DFT results

UAs2 in Pnma
functional: DFT-PBEsol
V/N: 20.6 Å³ per atom
lab value: UAs2 (P4/nmm): volume 21.15 Å³/atom (diffraction)

Ga4PAsSb2 in P3m1
functional: DFT-r2SCAN
V/N: 25.1 Å³ per atom

murdochite-type MnMg6O8
functional: DFT-HSE06
V/N: 9.7 Å³ per atom

Mn11FeP12O48 in Pm
functional: r2SCAN+U
V/N: 11.5 Å³ per atom